Tables give the atomic electron affinity of iridium as 1.56 eV. In the gas phase, potassium has an atomic electron affinity of 0.50 eV as a free atom. The element yttrium has an atomic electron affinity of 0.31 eV. Fluorine's atomic electron affinity is 3.40 eV. The atomic electron affinity of beryllium is not positive, as its atom forms no stable anion. The element copper has an atomic electron affinity of 1.24 eV. The atomic electron affinity of hydrogen is 0.75 eV. The atomic electron affinity of the bromine atom is 3.36 eV. Strontium's atomic electron affinity is 0.052 eV. The element ruthenium has an atomic electron affinity of 1.05 eV.